zinc-blende CdSe in F-43m, +2.4% biaxial strain in the (110) plane by AM05 → conduction-band effective mass 0.05 m0; vs experiment: CdSe (F-43m): electron mass 0.119 m_e (film, doped, 10.5 nm, 4.2 K, cyclotron resonance)